Calculated properties

crystal, symmetry, method, bulk modulus K [GPa], experiment
Ni₂CaP₂, "I4/mmm, tetragonal", r²SCAN, 125, -
TaSiSb, P4/nmm, r²SCAN, 147, -
TcNiO₃, "R3c, rhombohedral", r2SCAN+U, 223, -
MgAgSn2, P4/mmm, r²SCAN, 60, -
La₄GeAs₂Te, "P2/m, monoclinic", r2SCAN+rVV10, 65, -
W₃Bi₁₇O₃₃, "P1, triclinic", r2SCAN+U, 48, -
InZnHf₆, "P4/mmm, tetragonal", r²SCAN, 110, -
SnSe, "P2₁/m, monoclinic", r2SCAN+rVV10, 31, "SnSe (alpha-SnSe, GeS type, orthorhombic Pnma): bulk modulus = 31.1 GPa (synchrotron powder XRD in DAC)"
Ir₄Eu₃Ge₄, "I4̄3m, cubic", r²SCAN, 132, -
Sn₂InAu₂, "P2₁/m, monoclinic", r²SCAN, 64, -
HgBaS₂, "Pmc2₁, orthorhombic", r²SCAN, 39, -
GaBeBO₄, "R3̄, rhombohedral", r²SCAN, 192, -
FeZnP₂O₇, "P1̄, triclinic", r2SCAN+U, 113, -
Au₂PdF₆, "P1̄, triclinic", r2SCAN+rVV10, 51, -
α-MoO₃, "Pnma, orthorhombic", r2SCAN+U, 43, -
VS, P-6m2, r²SCAN, 177, -